DFT results

1. Mn₆O [P3̄1m, #162]: PBEsol+DMFT coefficient of the T-linear term in the electronic heat capacity 37.639 mJ/(mol K²)
2. Pt5Ni4Co [P4/mmm]: PBEsol+DMFT coefficient of the T-linear term in the electronic heat capacity 83.23 mJ/(mol K²)
3. VZrTiTe₆ [Cm, #8], +1.6% (001) biaxial strain: PBEsol+DMFT coefficient of the T-linear term in the electronic heat capacity 56.880 mJ/(mol K²)
4. Fe₃WTi₂ [P4/mmm, #123]: PBEsol+DMFT coefficient of the T-linear term in the electronic heat capacity 42.714 mJ/(mol K²)
5. RuTa₅ [C2/m, #12]: PBEsol+DMFT coefficient of the T-linear term in the electronic heat capacity 10.116 mJ/(mol K²)
6. Al₄Au₃Ru [P4/mmm, #123]: PBEsol+DMFT coefficient of the T-linear term in the electronic heat capacity 8.600 mJ/(mol K²)
7. Co₃Rh₂ [I4/mmm, #139], at a pressure of 4 GPa: PBEsol+DMFT coefficient of the T-linear term in the electronic heat capacity 58.35 mJ/(mol K²)
8. FeZr₂Hf₄As₂ [Amm2, #38], -2% uniaxial strain parallel to [010]: PBEsol+DMFT coefficient of the T-linear term in the electronic heat capacity 23.940 mJ/(mol K²)
9. TiAl3-type Pt₃V, -0.75% (100) biaxial strain: PBEsol+DMFT coefficient of the T-linear term in the electronic heat capacity 16.096 mJ/(mol K²)
10. InRuLa (101̄0) [P6̄2m, #189], 6.4 Å thick: PBEsol+DMFT coefficient of the T-linear term in the electronic heat capacity 2.208 mJ/(mol K²)
11. D019 InNi₃: PBEsol+DMFT coefficient of the T-linear term in the electronic heat capacity 25.356 mJ/(mol K²) [measured: Sommerfeld coefficient = 51.6 mJ/(mol K²) (with the phonons' share taken from Ni₃Sn, at a low temperature, from the heat capacity, on a sintered polycrystal)]
12. Ni₂Pt₅Co₂Pd [P2/m, #10], -2% uniaxial strain parallel to [100]: PBEsol+DMFT coefficient of the T-linear term in the electronic heat capacity 122.2 mJ/(mol K²)
13. HfTiGe4 [Amm2], +2.4% biaxial strain in the (001) plane: PBEsol+DMFT coefficient of the T-linear term in the electronic heat capacity 5.082 mJ/(mol K²)
14. MoScO₂ (112̄0) [R3̄m, #166], 7.6 Å thick: PBEsol+DMFT coefficient of the T-linear term in the electronic heat capacity 8.880 mJ/(mol K²)
15. Zn₃Ag₃PdCo₂Sc₃ [Imm2, #44]: PBEsol+DMFT coefficient of the T-linear term in the electronic heat capacity 30.46 mJ/(mol K²)
16. ε-tricobalt nitride (Co3N), -1% (112̄0) biaxial strain: PBEsol+DMFT coefficient of the T-linear term in the electronic heat capacity 40.48 mJ/(mol K²)